- Cu2ZnSnS4 (space group P-42m), -1.2% biaxial strain in the (001) plane: PBEsol (remark: without LO-TO splitting) highest Γ-point phonon frequency 327 cm⁻¹; vs experimental value: unstrained Cu2ZnSnS4 (I-4): highest zone-centre phonon 352 cm⁻¹ (single crystal, polarised Raman scattering)
- CaCdGe (space group P4/nmm): PET-MAD-S 1.6 (machine-learned potential) (remark: without LO-TO splitting) highest Γ-point phonon frequency 186 cm⁻¹
- PbHg3Te4 (space group P-43m): WC (remark: without LO-TO splitting) highest Γ-point phonon frequency 121 cm⁻¹
- TiRu2Al5 (space group Pmmm): HSE06 (remark: without LO-TO splitting) highest Γ-point phonon frequency 415 cm⁻¹